At the r2SCAN level, AgBiVO5 [P-1] shows a formation energy from the elements of -1.57 eV atom⁻¹.

According to r2SCANh, Mg3Sb2 [P42/nmc] has a formation energy from the elements of -0.55 eV atom⁻¹. As measured, Mg3Sb2 (P-3m1) has a formation enthalpy of -68 kcal/mol.

At the SevenNet-l3i5+D3(BJ) (machine-learned potential) level, La2Zr2SiO9 [C2/m] shows a formation energy from the elements of -3.35 eV atom⁻¹.

According to r2SCAN, K2NpPuO6 [Fm-3m] has a formation energy from the elements of -2.93 eV atom⁻¹.

At the r2SCAN+rVV10 level, Bi2InSe4 [R-3m] shows a formation energy from the elements of -0.44 eV atom⁻¹.

According to r2SCAN, Ac5Zr2O12 [C2/m] has a formation energy from the elements of -3.57 eV atom⁻¹.

According to r2SCAN, Gd4N2S3 [C2/m] has a formation energy from the elements of -2.16 eV atom⁻¹.

At the WC level, LuCu2 [Fd-3m] shows a formation energy from the elements of -0.20 eV atom⁻¹.

At the optB88-vdW level, Ca2HfZrO6 [C2/m] shows a formation energy from the elements of -3.71 eV atom⁻¹.

According to r2SCAN, Sr3Pt4As4 [Immm] has a formation energy from the elements of -0.99 eV atom⁻¹.

At the PBEsol level, AuAlS2 [P63/mmc] shows a formation energy from the elements of -0.74 eV atom⁻¹.

At the r2SCAN level, Cu6AlSn [Pmm2] shows a formation energy from the elements of -0.07 eV atom⁻¹.

According to r2SCAN+rVV10, C44H24N4 [P-1] has a formation energy from the elements of 0.09 eV atom⁻¹.

According to r2SCAN, Mg2GaAl [P4/mmm] has a formation energy from the elements of -0.06 eV atom⁻¹.

At the r2SCAN+rVV10 level, C12H6N2O9Re2 [P-1] shows a formation energy from the elements of -0.52 eV atom⁻¹.

According to r2SCAN+rVV10, cubic potassium antimonide has a formation energy from the elements of -0.55 eV atom⁻¹. In the lab, K3Sb (P63/mmc) shows a formation enthalpy of -180 kJ/mol (298 K, thermochemical tables).

According to r2SCAN+rVV10, Na2Se·5H2O [Cmcm] has a formation energy from the elements of -1.13 eV atom⁻¹.

According to PET-OMat-S+D3(BJ) (machine-learned potential), vacancy-ordered double perovskite Cs2ZrBr6 [Fm-3m] has a formation energy from the elements of -1.97 eV atom⁻¹. Experimentally, it has a formation enthalpy of -1665 kJ/mol, or -1.917 eV/atom (298 K).

At the r2SCAN level, Na2BeGeAs2 [P3m1] shows a formation energy from the elements of -0.43 eV atom⁻¹.

At the r2SCAN+U level, Li6FeF8 [Immm] shows a formation energy from the elements of -2.99 eV atom⁻¹.

At the r2SCAN level, Lu3AgO6 [P2/m] shows a formation energy from the elements of -2.87 eV atom⁻¹.

According to MS2, BiCuO2 [P63/mmc] (remark: doubtful: it includes the strain energy of another functional's geometry) has a formation energy from the elements of -0.74 eV atom⁻¹.

At the r2SCAN+rVV10 level, U2AuSb4 [P-4m2] shows a formation energy from the elements of -0.52 eV atom⁻¹.

According to r2SCAN, SCBO (SrCu2(BO3)2) [I4/mcm] has a formation energy from the elements of -2.10 eV atom⁻¹.